First-principles data

Within r2SCAN, NiAs-type ScTe is found to have a volume of 26 Å³/atom.
CuS in F-43m was studied in r2SCAN, where its volume equals 17 Å³/atom. Experiment gives CuS (P63/mmc) a volume of 16.97 Å³/atom (diffraction).
Al₄Ag₈La in I4/mmm was studied in r2SCAN, where its volume equals 18 Å³/atom.
NbOICl₂ in C2 was studied in r2SCAN+rVV10, where its volume equals 26 Å³/atom.
ZrRb₂S₄ in Pbca was studied in r2SCAN+rVV10, where its volume equals 28 Å³/atom.
Within r2SCAN, MgGe₃P₂ in I-4m2 is found to have a volume of 22 Å³/atom.
Ru₅TaSi₄ in P4/mmm was studied in HSEsol, where its volume equals 13 Å³/atom.
Hg₃CdH₄Br₄ in P1 was studied in PET-OMat-S (machine-learned potential), where its volume equals 30 Å³/atom.
MgCaC₃ in Pmn2₁ was studied in PET-OMat-S (machine-learned potential), where its volume equals 15 Å³/atom.
Sn₅S₂SeTe₂ in C2/m was studied in HISS, where its volume equals 28 Å³/atom.
β-SeO₂ was studied in PET-OMat-S+D3(BJ) (machine-learned potential), where its volume equals 15 Å³/atom. When SeO2 (P42/mbc) is measured, the volume is 14.58 Å³/atom (139 K, diffraction).
NiRbPS₄ in I4/mcm was studied in r2SCAN+rVV10, where its volume equals 27 Å³/atom.